Simulation summary

We ran r2SCAN meta-GGA on Sr2NCl [R-3m] and found that its ΔE_hull is 0.0 meV atom⁻¹, its E_coh per atom is 4.10 eV per atom and its mass density is 4.05 g/cm^3.

When trigonal Sc2MgRh3 [P-3m1] is calculated with r2SCAN meta-GGA, the ε2 at 3 eV excluding the intraband (Drude) term is 7.9 and the ε2 at 5 eV excluding the intraband (Drude) term is 13.

When holes in scheelite-type YVO4 [I41/a] is calculated with r2SCAN + spin-orbit coupling, the max. power factor/τ (T = 300 K) is 20 ×10¹⁰ W/(m K² s), the max. power factor/τ (T = 600 K) is 36 ×10¹⁰ W/(m K² s) and the max. power factor/τ (T = 900 K) is 41 ×10¹⁰ W/(m K² s).

When K3SiS3 [C2/m] is calculated with r2SCAN+rVV10, the 11 component of the elastic stiffness tensor in Voigt notation is 54.1 GPa, the 12 component of the elastic stiffness tensor in Voigt notation is 13.2 GPa, the 13 component of the elastic stiffness tensor in Voigt notation is 18.3 GPa, the 22 component of the elastic stiffness tensor in Voigt notation is 42.6 GPa, the 23 component of the elastic stiffness tensor in Voigt notation is 17.2 GPa and the 33 component of the elastic stiffness tensor in Voigt notation is 47.8 GPa.

We ran r2SCAN meta-GGA on Y2BeO4 [Pnma] and found that its shortest Be–O bond length is 1.53 Å and its shortest Y–O bond length is 2.21 Å.

We ran r2SCAN meta-GGA on the Cu 2p photoelectron line of monoclinic Ca3CuRhO6 [C2/c] (reference: copper, in space group 225) (remark: Divalent Cu's line probably comes out about 1.5 eV too low, so even the shift's sign may be wrong) and found that its ΔBE (initial-state contribution) is 0.03 eV.

We ran r2SCAN+U on rhombohedral Mn2CrTaO6 [R3] and found that its rigidity modulus is 92.1 GPa, its Young's modulus E is 240 GPa, its ν is 0.30, its mass density is 6.66 g/cm^3, its B is 197 GPa and its elastic anisotropy (universal index) is 0.17.

When a sheet of TiGeTe6 [C2/m] (1 layer) is calculated with rev-vdW-DF2, the E_vac − E_VBM is 4.99 eV.

We ran a model fitted to full electron-phonon transport (PBEsol, on bands fitted to HSE06's) on wurtzite silicon carbide and found that its maximum n-type power factor (direction-averaged, from a model fitted to full matrix elements) is 79 μW/(cm K²).

We ran r2SCAN meta-GGA on tetragonal Zr4RhZn3 [P4/mmm] and found that its reflectance at a wavelength of 450 nm is 50 %, its reflectance at a wavelength of 550 nm is 57 %, its reflectance at a wavelength of 633 nm is 58 % and its reflectance at a wavelength of 650 nm is 58 %.

We ran r2SCAN meta-GGA on the 119Sn Mössbauer spectrum of orthorhombic Ru2Sn3 [Pcca] and found that its ⟨δ⟩ relative to CaSnO3 or SnO2 is 1.92 mm/s.

When n-type carriers in cinnabar-type mercury selenide is calculated with r2SCAN + spin-orbit coupling (remark: The undoped crystal's own electrons and holes change the coefficient by 10 μV/K or more up to 10¹⁸ per cm³ at 900 K, and the second set's often at heavier doping and lower temperature too. Those values hang on the gap, and on giving electrons and holes the same relaxation time. r2SCAN usually makes a gap too narrow. HSE06 gives these bands a gap of 1.40 eV), the max. power factor/τ (T = 300 K) is 6.0 ×10¹⁰ W/(m K² s) and the max. power factor/τ (T = 600 K) is 20 ×10¹⁰ W/(m K² s).

When orthorhombic NbV3Se2S6 [Pmm2] is calculated with r2SCAN+rVV10, the principal component of the electric field gradient at the niobium site is -10.5 ×10²¹ V/m², the niobium electric field gradient (EFG) asymmetry parameter is 0.15, the Nb quadrupolar coupling magnitude is 81.5 MHz, the highest-frequency Nb NQR line is 13.5 MHz, the principal component of the electric field gradient at the selenium site is -9.93 ×10²¹ V/m² and the selenium electric field gradient (EFG) asymmetry parameter is 0.01.

We ran r2SCAN+rVV10 on rhombohedral K4Er3TmTe8 [R-3m] and found that its electron band mass is 0.49 m_0.

We ran r2SCAN shifted to the HSE06 gap on Rb4PbO3 [Pbca] and found that its real part of the refractive index for E ∥ a at 589 nm is 2.00, its refractive index at 589 nm for light polarized along b is 2.00 and its refractive index along the c axis at 589 nm is 1.97.

When RhIrPt2 [P4mm] is calculated with r2SCAN meta-GGA, the CIE 1976 lightness is 91, the CIELAB a* is 0.00, the b* value is 2 and the C* is 2.